Computed values

compound, space group, system, theory, remark, result, lab value
BaAgScTe3, Cmcm, -, r²SCAN+rVV10, -, energy spacing of the two uppermost valence bands 0.06 eV, -
FeSi-type PdGa, -, -, RPBE, -, longitudinal sound velocity 4.36 km/s; transverse sound velocity vt 2.25 km/s; ΘD 299 K, -
Zr2Pd8Si, Immm, -, DFT-r2SCAN, -, volume-specific absorption cross-section σ_abs/V of a small sphere in H₂O (400–700 nm) 10 μm²/μm³; volume-specific absorption cross-section σ_abs/V of a small sphere in H₂O (700–1350 nm) 4.8 μm²/μm³, -
CuCrSnSe4, Imma, -, DFT-HSE06, -, calculated E_gap 0.56 eV, "CuCrSnSe4 (cubic, Fd-3m): band gap = 0.5 eV"
MgCN2, Pnma, "(010) slab, d_slab = 8.1 Å", DFT-HSE06, -, calculated minimum direct band gap 4.647 eV, -
Cs2VBr4F2, C2/m, -, r²SCAN+U+rVV10, -, avg. spin mag. moment per V (own + induced) 1 Bohr magnetons, -
Ag2HgSiS4, Pmn21, vacant Si site (VSi), DFT-HSE06, further charges may be stable, (0/+2) charge transition level above the VBM 0.90 eV; (0/+2) charge transition level below the CBM 0.76 eV; (-2/0) charge transition level above the VBM 1.16 eV; (-2/0) charge transition level below the CBM 0.50 eV; (-3/-2) charge transition level above the VBM 1.56 eV; (-3/-2) charge transition level below the CBM 0.10 eV, -
CaAg4Sb2, R-3m, "(10-11) slab, Ag termination above Ag and, on the other side, Sb termination above Ag", DFT-r2SCAN, -, γ_avg 0.78 J m-2; average isotropic surface stress (positive = tensile) 0.8 N/m, -
SrZrO3, P4/mbm, -, DFT-r2SCAN, -, electric field gradient Vzz at Sr 8.89 ×10²¹ V/m²; EFG asymmetry parameter η at the Sr site 0.51; Sr NQCC (absolute value) 65.5 MHz; Sr NQR frequency ν_NQR (highest line) 10.7 MHz; electric field gradient Vzz at Zr 0.39 ×10²¹ V/m²; EFG asymmetry parameter η at the Zr site 0.00, "SrZrO3 (Pnma): field gradient asymmetry = 0.62 (for Sr, by nuclear magnetic resonance), quadrupole coupling = 31.2 MHz (for Sr, for ⁸⁷Sr, by nuclear magnetic resonance)"
MgFe2, P63/mmc, -, DFT-r2SCAN, -, average volume of magnesium atoms by Bader partitioning 6.0 Å3; average volume of iron atoms by Bader partitioning 18.7 Å3, -
Nowotny–Juza LiZnP, -, -, AM05, -, lowest zone-center optical phonon frequency (negative if imaginary) 245.4 1/cm, -
LaCo2Ga2, Fmmm, -, DFT-r2SCAN, -, minimum Co–Co interatomic distance 2.25 Å; NN Co–Ga separation 2.50 Å; NN La–Co separation 3.03 Å, -
Rb2K3NpO6, C2/m, -, DFT-r2SCAN, -, DOS effective mass md* of the conduction band 40 m0; CB effective density of states at 300 K 6.3e+21 cm⁻³; energy separation between the two lowest conduction bands 0.90 eV; hole effective mass 8.5 m0; hole DOS effective mass 12 m0; effective density of states in the valence band at 300 K 1.1e+21 cm⁻³, -
YTi4Ir5, P4/mmm, -, DFT-r2SCAN, -, "Y 4d PDOS per atom integrated over occupied states 2.2; yttrium 4d band centre (filled states only, Fermi level at zero) -2.50 eV; Ti 3d PDOS per atom integrated over occupied states 2.8; titanium 3d band centre (filled states only, Fermi level at zero) -3.42 eV; Ir 5d PDOS per atom integrated over occupied states 8.0; iridium 5d band centre (filled states only, Fermi level at zero) -3.79 eV", -
CaMgGe, P-62m, p-type carriers, r²SCAN+SOC, "The undoped crystal's own electrons and holes change the coefficient by 10 μV/K or more up to 10¹⁸ per cm³ at 300 K, up to 10¹⁹ at 600 K and up to 10²⁰ at 900 K, and the second set's often at heavier doping and lower temperature too. Those values, of which some even have their sign reversed, hang on the gap, and on giving electrons and holes the same relaxation time. r2SCAN usually makes a gap too narrow. HSE06 gives these bands a gap of 0.24 eV", maximum PF/τ at 300 K 4.3 ×10¹⁰ W/(m K² s); maximum PF/τ at 600 K 17 ×10¹⁰ W/(m K² s); maximum PF/τ at 900 K 36 ×10¹⁰ W/(m K² s), -
CmCl3, P63/m, -, DFT-r2SCAN, -, energy above the ground-state hull 0.0 meV/atom; E_coh per atom 4.47 eV atom⁻¹; theoretical density 5.83 g/cm³; total magnetization 0.00 μB per formula unit; formation energy with SOC -2.529 eV atom⁻¹, -
MgTaSb, P4/nmm, -, DFT-HSE06, without LO-TO splitting, ω_max(Γ) 261 1/cm, -
Sr2NiPdGa4, Amm2, -, DFT-r2SCAN, -, unscreened Drude ħω_p 3.97 eV; smallest eigenvalue of the unscreened plasma frequency tensor 3.56 eV; energy of the lowest-lying plasmon 12.54 eV; Q_LSP (−ε′/ε″) at 633 nm 0.56; solar absorptance of an opaque sample 40 %; daylight transmission at 10 nm thickness 42 %, -
BiInSe2, R3m, -, AM05, -, calculated E_gap 0.65 eV, -
HfRuI6, P-31m, -, rVV10, doubtful, directionally averaged hole effective mass (harmonic mean) 6.737 m0, -
AgCd2AlO4, I-42m, Co on Al's site, r²SCAN with HSE06 band edges, -, free-to-bound emission linewidth at 300 K (hole capture in charge state 0) 0.43 eV, -
Sr2Pt2Cu, Immm, -, DFT-r2SCAN, -, NN Pt–Cu separation 2.61 Å; NN Sr–Pt separation 3.14 Å, -
D019 Mn3Ga, P63/mmc, (10-10) slab, DFT-r2SCAN, -, surface energy 1.32 J m-2, -
IrPS, P213, "Cl replacing S (ClS), growth conditions giving the lowest defect formation energy", r²SCAN with HSE06 band edges, further charges may be stable, ΔEf(q = +1) with the Fermi energy at the VBM 0.01 eV; ΔEf(q = 0) with the Fermi energy at the VBM 2.17 eV, -
AlN, -, complex of C replacing N and Zn replacing Al (CN–ZnAl), DFT-HSE06, -, total spin moment for q = -1 1 Bohr magnetons; total spin moment for q = -2 0 Bohr magnetons, -
CaB2S4, Pbcn, at 300 K, DFT-r2SCAN, -, median group velocity of heat-carrying phonons along the direction of lowest thermal conductivity 1.9 km/s, -
BaSrAgBi, F-43m, -, PET-OMat-S (machine-learned potential), -, lowest zone-center optical phonon frequency (negative if imaginary) 52.44 1/cm, -
ZrRuIr2, P4/mmm, -, DFT-r2SCAN, -, reflectivity for light of wavelength 450 nm 51 %; reflectivity for light of wavelength 550 nm 55 %; reflectivity for light of wavelength 633 nm 62 %; reflectivity for light of wavelength 650 nm 62 %, -
Au2SiSb, R-3m, -, DFT-r2SCAN, -, interband ε2 at 3 eV 9.1; interband ε2 at 5 eV 3.2, -
AgZn3InTe5, P1, -, DFT-PBEsol, without LO-TO splitting, ω_max(Γ) 191 1/cm, -
BaRu2O5, R3m, -, DFT-r2SCAN, -, theoretical density 6.84 g/cm³; energy relative to competing phases 30 meV/atom; E_coh per atom 5.30 eV atom⁻¹; density of states at the Fermi level 0.25 per eV per atom, -
Hf2ZrSb, Cmcm, -, DFT-r2SCAN, -, electric field gradient Vzz at Hf 4.50 ×10²¹ V/m²; EFG asymmetry parameter η at the Hf site 0.50; Hf NQCC (absolute value) 367 MHz; Hf NQR frequency ν_NQR (highest line) 76.5 MHz; electric field gradient Vzz at Zr 6.52 ×10²¹ V/m²; EFG asymmetry parameter η at the Zr site 0.83, -